DFT results

* Np3PaTl4O12 [R-3]: r2SCAN+U formation enthalpy -2.6 eV per atom
* Pb2Ir [C2/m]: MACE-MPA-0 (machine-learned potential) formation enthalpy 0.2 eV per atom
* MgCa2Sr [P4mm]: r2SCAN formation enthalpy 0.0 eV per atom
* AuFeCa2N [P4/mmm]: r2SCAN formation enthalpy -0.7 eV per atom
* C13H14O3S [P-1]: r2SCAN+rVV10 formation enthalpy -0.2 eV per atom
* Pd: r2SCAN+rVV10 formation enthalpy 0.0 eV per atom
* B33 PtHf [Cmcm]: MACE-MPA-0 (a learned potential that was trained on PBE), at its own relaxed structure and not DFT's formation enthalpy -1.1 eV per atom; vs expt.: formation enthalpy -226 kJ/mol, or -1.171 eV/atom (experimental value quoted from Gachon et al.)
* Al3MgSr2 [R-3m]: r2SCAN formation enthalpy -0.2 eV per atom
* Pt4Sr2GeAs3 [P-4m2]: r2SCAN formation enthalpy -0.8 eV per atom
* NiCoTa4 [P4/mcc]: r2SCAN formation enthalpy -0.2 eV per atom
* BaCu4VO17P4 [P4212]: r2SCAN+U formation enthalpy -2.2 eV per atom
* WCs4S5 [P21/m]: r2SCAN formation enthalpy -1.2 eV per atom
* C12H24Al2F12N24Zn3 [R-3]: r2SCAN+rVV10 formation enthalpy -0.8 eV per atom
* Ca2MnB2O6 [C2/m]: r2SCAN+U formation enthalpy -2.9 eV per atom
* RuLaCa2O6 [P21]: r2SCAN formation enthalpy -2.7 eV per atom
* GaAu2Ba8 [Cm]: r2SCAN formation enthalpy -0.3 eV per atom
* CoMn2Cr [Fm-3m]: r2SCAN formation enthalpy -0.2 eV per atom
* Er2LaNC2 [P-3m1]: PBEsol formation enthalpy -0.3 eV per atom
* LuSe [P63/mmc]: PET-MAD-S 1.6 (machine-learned potential) formation enthalpy -1.8 eV per atom
* LaPd2In4 [Pnma]: r2SCAN formation enthalpy -0.7 eV per atom
* VB2F8 [C2/m]: rev-vdW-DF2 formation enthalpy -2.7 eV per atom
* CaBaSi4O10 [P4/ncc]: r2SCAN formation enthalpy -3.1 eV per atom
* SnZnNa2STe3 [Cm]: vdW-DF (remark: doubtful: it includes the strain energy of another functional's geometry) formation enthalpy -0.6 eV per atom
* BiPd9Sb2 [P4/mmm]: r2SCAN formation enthalpy -0.3 eV per atom
* Ir2Yb [Fd-3m]: r2SCAN formation enthalpy -0.7 eV per atom
* Ag2IrY3 [P-3m1]: HSE06 formation enthalpy -0.6 eV per atom
* PdPS [Pbcn]: r2SCAN+rVV10 formation enthalpy -0.5 eV per atom
* PdCu [R-3m]: r2SCAN formation enthalpy -0.1 eV per atom; vs expt.: PdCu (Pm-3m): formation enthalpy -25.3 kJ/mol
* SnTiGaCl6 [C2]: r2SCAN+U+rVV10 formation enthalpy -1.3 eV per atom
* ZrScLi2Sb8O15N [C2]: r2SCAN+rVV10 formation enthalpy -1.9 eV per atom
* GaHg2AgTe4 [I-42m]: r2SCAN+rVV10 formation enthalpy -0.2 eV per atom
* Cd7S4TeSe2 [Cm]: HSE06 formation enthalpy -0.7 eV per atom